Computed values

Q: What does r2SCAN meta-GGA give for C1 In1 Ti1 W1 in P6₃mc?
A: The elastic constant C33 is 301.9 GPa, the elastic constant C44 is 114.3 GPa, the Poisson's ratio (Hill average) is 0.235, the longitudinal speed of sound in a polycrystal is 5.616 km/s, the transverse speed of sound in a polycrystal is 3.304 km/s and the elastic Debye temperature is 446.3 K.

Q: What does DFT (PBEsol) give for LaSnSe in I4/mmm?
A: The elastic constant C33 is 87.86 GPa, the elastic constant C44 is 26.61 GPa, the Poisson's ratio (Hill average) is 0.255, the longitudinal speed of sound in a polycrystal is 4.042 km/s, the transverse speed of sound in a polycrystal is 2.318 km/s and the elastic Debye temperature is 254.3 K.

As measured, GaSb (F-43m) has a C44 of 43.16 GPa (single crystal, 298 K).
Q: What does DFT-LDA give for cubic gallium antimonide?
A: The elastic constant C33 is 86.6 GPa, the elastic constant C44 is 42.5 GPa and the elastic constant C66 is 42.5 GPa.

Task: estimate the HSE06 hybrid DFT result for CrTiWN3 in P3m1.
Answer: elastic constant C33 842.5 GPa, elastic constant C44 204.8 GPa, Poisson's ratio (Hill average) 0.219, longitudinal speed of sound in a polycrystal 8.305 km/s, transverse speed of sound in a polycrystal 4.982 km/s and elastic Debye temperature 784.1 K

Task: estimate the r2SCANh result for inyoite (CaB₃O₃(OH)₅·4H₂O).
Answer: elastic constant C33 50.6 GPa, elastic constant C44 19.5 GPa and elastic constant C66 13.6 GPa

Q: What does HSE12 give for Ba1 Cl4 Sr1 in R-3m?
A: The elastic constant C33 is 47.69 GPa, the elastic constant C44 is 17.66 GPa, the Poisson's ratio (Hill average) is 0.327, the longitudinal speed of sound in a polycrystal is 3.929 km/s, the transverse speed of sound in a polycrystal is 1.993 km/s and the elastic Debye temperature is 212.4 K.

As measured, Tm (P63/mmc) has a C33 of 81.5 GPa (ultrasonic velocities at room temperature) and a C44 of 28.2 GPa (ultrasonic velocities at room temperature).
Task: estimate the optB88-vdW result for hcp thulium.
Answer: elastic constant C33 95.3 GPa, elastic constant C44 30.3 GPa and elastic constant C66 30.7 GPa

Q: What does DFT (PBEsol) give for Co2 Nb1 Si2 Ta1 in P-4m2?
A: The elastic constant C33 is 369.3 GPa, the elastic constant C44 is 117.6 GPa, the Poisson's ratio (Hill average) is 0.269, the longitudinal speed of sound in a polycrystal is 6.567 km/s, the transverse speed of sound in a polycrystal is 3.694 km/s and the elastic Debye temperature is 502.6 K.

Task: estimate the PBE+D3 result for Fe3P in I-4.
Answer: elastic constant C33 344 GPa, elastic constant C44 100 GPa and elastic constant C66 108 GPa

Q: What does HSE06 hybrid DFT give for β-Cr2N in P-31m?
A: The elastic constant C33 is 435.8 GPa, the elastic constant C44 is 196.5 GPa, the Poisson's ratio (Hill average) is 0.297, the longitudinal speed of sound in a polycrystal is 8.734 km/s, the transverse speed of sound in a polycrystal is 4.696 km/s and the elastic Debye temperature is 744.3 K.

In the lab, Ru (P63/mmc) shows a C33 of 626 GPa (single crystal, 295 K, picosecond acoustics), a C44 of 181 GPa (hexagonal, single crystal, 298 K) and a C66 of 191.3 GPa (hcp, single crystal, 173 K).
Task: estimate the vdW-DF3-opt2 result for hcp ruthenium.
Answer: elastic constant C33 673 GPa, elastic constant C44 195 GPa and elastic constant C66 202 GPa

As measured, Be3Al2Si6O18 (P6/mcc) has a C33 of 280 GPa (beryl), a C44 of 65.3 GPa (beryl, single crystal, 298 K) and a C66 of 91 GPa (beryl, single crystal, adiabatic).
Task: estimate the r2SCAN+D3 result for Be₃Al₂Si₆O₁₈ (beryllium aluminum silicate) in P6/mcc.
Answer: elastic constant C33 291 GPa, elastic constant C44 65.5 GPa and elastic constant C66 90.3 GPa

Q: What does DFT (PBEsol) give for Ag1 Cl4 In1 in I-4?
A: The elastic constant C33 is 9.32 GPa, the elastic constant C44 is 3.92 GPa, the Poisson's ratio (Hill average) is 0.279, the longitudinal speed of sound in a polycrystal is 1.449 km/s, the transverse speed of sound in a polycrystal is 0.802 km/s and the elastic Debye temperature is 85.23 K.

Task: estimate the r2SCAN meta-GGA result for KTlZn2P2 in P-3m1 (on the lattice of RbTlZn2P2).
Answer: elastic constant C33 48.36 GPa, elastic constant C44 15.50 GPa, Poisson's ratio (Hill average) 0.224, longitudinal speed of sound in a polycrystal 3.901 km/s, transverse speed of sound in a polycrystal 2.326 km/s and elastic Debye temperature 262.9 K

Task: estimate the HSE06 hybrid DFT result for Ti7NbC4 in R3m.
Answer: elastic constant C33 336.9 GPa, elastic constant C44 66.68 GPa, Poisson's ratio (Hill average) 0.298, longitudinal speed of sound in a polycrystal 7.203 km/s, transverse speed of sound in a polycrystal 3.863 km/s and elastic Debye temperature 542.3 K

Q: What does PBE+D3 give for alpha-spodumene (LiAlSi₂O₆)?
A: The elastic constant C33 is 264 GPa, the elastic constant C44 is 96.2 GPa and the elastic constant C66 is 77.8 GPa.

Q: What does r2SCAN meta-GGA give for Ti2MoCo6Ni3 in R3m?
A: The elastic constant C33 is 462.8 GPa, the elastic constant C44 is 108.8 GPa, the Poisson's ratio (Hill average) is 0.284, the longitudinal speed of sound in a polycrystal is 6.792 km/s, the transverse speed of sound in a polycrystal is 3.730 km/s and the elastic Debye temperature is 552.8 K.

Q: What does r2SCAN meta-GGA give for Au2 In1 Sc3 in P4/mmm?
A: The elastic constant C33 is 110.3 GPa, the elastic constant C44 is 54.83 GPa, the Poisson's ratio (Hill average) is 0.339, the longitudinal speed of sound in a polycrystal is 4.048 km/s, the transverse speed of sound in a polycrystal is 1.998 km/s and the elastic Debye temperature is 244.2 K.

Task: estimate the DFT (PBEsol) result for Mg2 Pd1 Sc2 in I4/mmm.
Answer: elastic constant C33 75.78 GPa, elastic constant C44 49.16 GPa, Poisson's ratio (Hill average) 0.259, longitudinal speed of sound in a polycrystal 5.207 km/s, transverse speed of sound in a polycrystal 2.969 km/s and elastic Debye temperature 357.6 K

Q: What does AM05 give for hexagonal tantalum diboride?
A: The elastic constant C33 is 491 GPa, the elastic constant C44 is 236 GPa and the elastic constant C66 is 246 GPa.

Task: estimate the DFT (PBEsol) result for Au2 Ba1 Sr1 in P4/mmm.
Answer: elastic constant C33 65.54 GPa, elastic constant C44 18.07 GPa, Drude plasma energy (mean over directions) 4.897 eV, Drude plasma energy (in the basal plane) 4.857 eV, Drude plasma energy (along c) 4.976 eV and resistivity times mean free path, ρλ (mean over directions) 13.42 10⁻¹⁶ Ω m²

Task: estimate the vdW-DF2 result for Cu1 Rb1 S1 in P6₃/mmc.
Answer: elastic constant C33 53.23 GPa, elastic constant C44 16.31 GPa, Poisson's ratio (Hill average) 0.242, longitudinal speed of sound in a polycrystal 4.034 km/s, transverse speed of sound in a polycrystal 2.353 km/s and elastic Debye temperature 263.2 K

Task: estimate the DFT (PBEsol) result for B4 Cr1 Mo1 Nb4 in P4/m.
Answer: elastic constant C33 502.2 GPa, elastic constant C44 217.4 GPa, Poisson's ratio (Hill average) 0.211, longitudinal speed of sound in a polycrystal 8.216 km/s, transverse speed of sound in a polycrystal 4.972 km/s and elastic Debye temperature 722.7 K

Q: What does r2SCAN meta-GGA give for Al1 Cr1 O6 Y2 in P4/mmm (remark: not the ground state)?
A: The elastic constant C33 is 441.2 GPa, the elastic constant C44 is 109.9 GPa, the largest spin moment on one atom is 2.400 μB, the Poisson's ratio (Hill average) is 0.249, the longitudinal speed of sound in a polycrystal is 8.349 km/s and the transverse speed of sound in a polycrystal is 4.827 km/s.